According to HSE, wurtzite InP in P63mc has a calculated lowest direct bandgap of 1.48 eV and a calculated fundamental gap including spin–orbit effects of 1.45 eV. As measured, InP (P63mc) has a band gap of 1.42 eV (nanostructure, 300 K, photoluminescence).
At the r²SCAN level, Cs1 K1 O3 Si1 in P-1, #2 shows a calculated lowest direct bandgap of 4.79 eV.
At the HSE level, silicon ditelluride (SiTe2) in Ibam, #72 shows a calculated lowest direct bandgap of 0.90 eV, a calculated fundamental gap including spin–orbit effects of 0.60 eV and a calculated SOC-corrected minimum direct gap of 0.93 eV.
According to HSE, Ca1 O10 P2 Ti2 in Fdd2, #43 has a calculated lowest direct bandgap of 4.36 eV and a calculated fundamental gap including spin–orbit effects of 4.35 eV.
According to HSE, O11 Ta2 Te2 in Imm2, #44 has a calculated lowest direct bandgap of 4.54 eV.
According to HSE, potassium hypophosphite (KH2PO2) in C2/c, #15 has a calculated lowest direct bandgap of 6.80 eV.
According to HSE, pyrochlore yttrium dititanate in Fd-3m, #227 has a calculated lowest direct bandgap of 4.56 eV and a density of 5.02 g/cm^3. When Y2Ti2O7 (Fd-3m) is measured, the density is 5030 kg/m³.
According to HSE, Zn(HSeO3)2·2H2O in P21/c, #14 has a calculated lowest direct bandgap of 5.99 eV and a calculated fundamental gap including spin–orbit effects of 5.89 eV.
At the HSE level, cesium perrhenate (CsReO4) in Pbcn, #60 shows a calculated lowest direct bandgap of 5.88 eV.
At the HSE level, I1 Po1 Sc1 in Pmmn, #59 shows a calculated lowest direct bandgap of 1.06 eV, a calculated fundamental gap including spin–orbit effects of 0.47 eV and a calculated SOC-corrected minimum direct gap of 0.54 eV.
According to r2SCAN+rVV10, the bismuth niobium oxide BiNbO3 in P21, #4 has a calculated lowest direct bandgap of 0.61 eV.
According to HSE, the barium strontium molybdenum oxide BaSrMo2O6 in I4/mmm, #139 has a calculated lowest direct bandgap of 1.00 eV.
At the r2SCAN+rVV10 level, C13H15ClN2O in P21 shows a calculated lowest direct bandgap of 2.75 eV.
According to HSE, scheelite-type barium tungstate in I41/a, #88 has a calculated lowest direct bandgap of 6.38 eV, a calculated fundamental gap including spin–orbit effects of 6.29 eV and a calculated SOC-corrected minimum direct gap of 6.34 eV.
According to HSE, C8H8HoNO9 in P-1, #2 (remark: 4f levels left out) has a calculated lowest direct bandgap of 3.92 eV.
According to HSE, Ag7 Br1 Cl2 S2 in Imm2, #44 has a calculated lowest direct bandgap of 2.35 eV and a calculated fundamental gap including spin–orbit effects of 1.56 eV.